Within r2SCAN + SOC, holes in Ga2GeSe [No. 122] (remark: The undoped crystal's own electrons and holes change the coefficient by 10 μV/K or more up to 10¹⁸ per cm³ at 900 K, and the second set's often at heavier doping and lower temperature too. Those values hang on the gap, and on giving electrons and holes the same relaxation time. r2SCAN usually makes a gap too narrow. HSE06 gives these bands a gap of 1.14 eV) is found to have an absolute Seebeck coefficient S(T = 600 K) at doping level N = 1e+18 cm⁻³ of 636 uV/K, an absolute Seebeck coefficient S(T = 600 K) at doping level N = 1e+19 cm⁻³ of 440 uV/K, an absolute Seebeck coefficient S(T = 600 K) at doping level N = 1e+20 cm⁻³ of 254 uV/K and an absolute Seebeck coefficient S(T = 600 K) at doping level N = 1e+21 cm⁻³ of 106 uV/K. KLiHgSe2 [C2/m] was studied in r2SCAN+rVV10, where its hull distance equals 29 meV/atom, its cohesion energy equals 2.71 eV per atom, its calculated density equals 4.93 g/cm3 and its E_form (SOC) equals -0.977 eV per atom. Within r2SCAN, Zn5HgMg2Se8 [No. 156] (under uniaxial strain of +1.5% in the [11-20] direction) is found to have a lowest zone-centre optic mode frequency (negative when imaginary) of 17.47 cm^-1. Within PBE0, InPS4 [No. 82] is found to have a formation enthalpy of -0.5 eV per atom. Within r2SCAN+rVV10, ThCe2Cs3S6 [No. 12] is found to have a density of states at the Fermi level with spin-orbit coupling of 0.53 per eV per atom. Within r2SCAN, Al4Au4Ba [No. 87] is found to have a ρλ product along the least favorable axis of 44.4 ×10⁻¹⁶ Ω m². Within r2SCAN + SOC, holes in Mg3Ba2F10 [No. 12] (remark: The holes are so heavy that they may hop rather than move in bands, which the calculation assumes) is found to have a maximum S²σ/τ at room temperature of 2.4 ×10¹⁰ W/(m K² s) and a maximum S²σ/τ at 600 K of 2.9 ×10¹⁰ W/(m K² s). PuCa3N4 [No. 13] was studied in r2SCAN, where its Pu-site μ_spin magnitude (incl. SOC) equals 2.13 Bohr magnetons and its N-site μ_spin magnitude (incl. SOC) equals 0.14 Bohr magnetons. The (10-12) surface of LaCuBeSi2S7 [P31] was studied in r2SCAN (remark: perhaps lowered by a distortion), where its E_surf equals 0.5 J/m². Within r2SCAN+U, CrOF [No. 11] is found to have a cell volume per atom of 12 Å³/atom. Within r2SCAN, PuPmRb2O6 [No. 225] is found to have a ΔE to next VB (same spin) of 0.00 eV. Measurements on GdAs (Fm-3m) find a volume of 25.08 Å³/atom (diffraction). Within vdW-DF2, rocksalt GdAs is found to have a cell volume per atom of 28 Å³/atom. PtTl2S2 [No. 55] was studied in r2SCAN, where its electron effective mass mn* (density of states) equals 0.68 m₀, its effective density of states in the conduction band at room temperature equals 1.4e+19 cm^-3, its energy offset of the second conduction band from the first equals 0.31 eV, its mh* equals 0.53 m₀, its hole density-of-states effective mass equals 0.64 m₀ and its Nv at room temperature equals 1.3e+19 cm^-3. Within r2SCAN+rVV10, V2Te3 [C2/m] is found to have a cohesion energy of 4.02 eV per atom, a calculated density of 6.62 g/cm3 and an E_form (SOC) of -0.539 eV per atom. The (10-10) surface of Mg19SiN10S2 [P63/mmc] was studied in r2SCAN, where its E_surf equals 1.2 J/m². CuAl2-type In2Cu was studied in PBEsol+SOC, where its average DOS within approximately ±0.2 eV of the Fermi level equals 0.373 states/eV per atom.